Measured properties

formula	conventional cell volume (experimental)
Na6Mg2(SO4)(CO3)4 (tychite, Fd-3, 232 atoms per cell, artificial crystals, X-ray powder diffraction)	2686 Å³, or 11.58 Å³ per atom
RbH3Se2O6 (P212121, Z = 4, diffraction)	659.5 Å³, or 13.74 Å³ per atom
H4PbC6BrNO2 (C2/c, 120 atoms per cell, 296 K, diffraction)	1579 Å³, or 13.16 Å³ per atom
CsI (CsCl type, Pm-3m, 2 atoms per cell, 298 K)	95.44 Å³, or 47.72 Å³ per atom
Nb (Im-3m, 2 atoms per cell)	36 Å³, or 18.00 Å³ per atom
Tm2CdS4 (Fd-3m, Z = 8, experimental value from ICSD)	1362 Å³, or 24.32 Å³ per atom
Co (α (fcc), Fm-3m, 4 atoms per cell, above 422 °C)	44.54 Å³, or 11.13 Å³ per atom
NbSeI (F-43m, Z = 16, single crystal, 300 K, synchrotron single-crystal XRD)	1252 Å³, or 26.09 Å³ per atom